Ag3VSe3S (space group R3m, no. 160) by r²SCAN+rVV10 -> 1D u_rms(Ag) at 0 K 0.055 Å, 1D u_rms(V) at 0 K 0.044 Å, 1D u_rms(Se) at 0 K 0.049 Å, 1D u_rms(S) at 0 K 0.055 Å
GaN, diffusion of interstitial bromine, charge state -1 by HSE -> Em (3D) 1.31 eV
AgIBr4 (space group C2/c, no. 15) by r²SCAN+rVV10 -> Vzz at the Ag nucleus -4.12 ×10²¹ V/m², quadrupole asymmetry parameter for silver 0.25, Vzz at the I nucleus -155 ×10²¹ V/m², quadrupole asymmetry parameter for iodine 0.01, magnitude of the I quadrupole coupling constant 2575 MHz, highest-frequency I NQR line 772 MHz
TlI2 (space group P2_1/c, no. 14) by r²SCAN -> r2SCAN electronic dielectric constant 6.96
MgP2O6 (space group C2/c), Mg vacancy, site 4c at 0.25 0.25 0 by r²SCAN with HSE06 band edges (remark: further charges may be stable) -> emission linewidth at 300 K for electron capture by the -1 charge state 0.96 eV
hexagonal close-packed Zr by r²SCAN -> average volume per atom 24 A^3/atom; vs experimental value: volume = 23.28 Å³/atom (diffraction)
KUTiO5 (space group C2/c, no. 15) by r²SCAN+U -> mean Bader effective charge QB of K 0.86 e, mean Bader effective charge QB of U 2.90 e, mean Bader effective charge QB of Ti 2.29 e, mean Bader effective charge QB of O -1.21 e
BiPtSbO6 (space group P-31c, no. 163) by r²SCAN -> Vzz at the Bi nucleus -13.2 ×10²¹ V/m², quadrupole asymmetry parameter for bismuth 0.00, magnitude of the Bi quadrupole coupling constant 135 MHz, highest-frequency Bi NQR line 22.5 MHz, Vzz at the Sb nucleus 7.06 ×10²¹ V/m², quadrupole asymmetry parameter for antimony 0.00
Sc2ZrPd (space group P4/mmm, no. 123) by PBEsol+DMFT -> maximum long-time d-shell magnetic moment in the paramagnetic phase 0.000 μ_B, maximum equal-time d-shell moment 0.737 μ_B, mass enhancement m*/m 1.001
Ag2In2GeO6 (space group C2/m, no. 12) by r²SCAN -> gravimetric heat capacity at constant volume (298 K) 0.353 J/g·K
LiHoW2O8 (space group P2/c, no. 13) by r²SCAN -> C46 16.3 GPa
CrV3O9 (space group C2/c) by r²SCAN+U and HSE06 -> highest polar longitudinal optical phonon frequency 1057 cm⁻¹